{"compound": "Ca3Al2As4", "space_group": "C2/c", "system": "positive charge carriers (holes)", "method": "r²SCAN+SOC", "Seebeck coefficient (1e+18 cm⁻³ doping, 900 K) [μV K⁻¹]": 535, "Seebeck coefficient (1e+19 cm⁻³ doping, 900 K) [μV K⁻¹]": 339, "Seebeck coefficient (1e+20 cm⁻³ doping, 900 K) [μV K⁻¹]": 163, "Seebeck coefficient (1e+21 cm⁻³ doping, 900 K) [μV K⁻¹]": 57}
{"compound": "SrAgCrSe3", "space_group": "P21/m", "method": "HSE06", "computed E_g (direct) [eV]": 1.01}
{"compound": "aluminium nitride", "system": "(B_{Al}–Ca_{Al}) defect complex", "method": "PBE0", "(0/+) level relative to the valence band maximum [eV]": 0.86, "(-/0) level relative to the valence band maximum [eV]": 1.93}
{"compound": "bismuth tungsten oxide", "space_group": "C2/m", "system": "(100) plane strained biaxially by -3%", "method": "PET-OMAD-S (machine-learned potential)", "atomic volume [Å³ per atom]": 13, "observed": "unstrained Bi2WO6 (C2/m): volume 14.40 Å³/atom (diffraction)"}
{"compound": "Sr6P2NS", "space_group": "P21/c", "method": "r²SCAN+rVV10", "DOS(E_F) [per eV per atom]": 0.22}
{"compound": "MgZn2Cd4O7", "space_group": "Imm2", "method": "PBEsol", "bulk modulus K [GPa]": 116}
{"compound": "La6HfO12", "space_group": "R-3", "method": "r2SCAN", "density [g/cm3]": 6.45, "formation energy with respect to competing phases [meV per atom]": 96, "cohesive energy E_c [eV atom⁻¹]": 6.83, "Fermi-level density of states [per eV per atom]": 0.47}
{"compound": "Ba2CeCu2Se5", "space_group": "C2/m", "method": "r²SCAN+rVV10", "E_hull [meV per atom]": 0.0, "cohesive energy E_c [eV atom⁻¹]": 4.71, "density [g/cm3]": 6.01}